Simulation summary

r2SCAN run on NbTa2Ti4 (P-1) finished: Nb NQCC (absolute value) = 27.0 MHz, Nb NQR frequency ν_NQR (highest line) = 4.44 MHz
LAK run on CrGe2LiO6 pyroxene finished: spin moment at the Cr site = 2.41 μB [observed: ordered moment = 2.33 μB (for Cr)]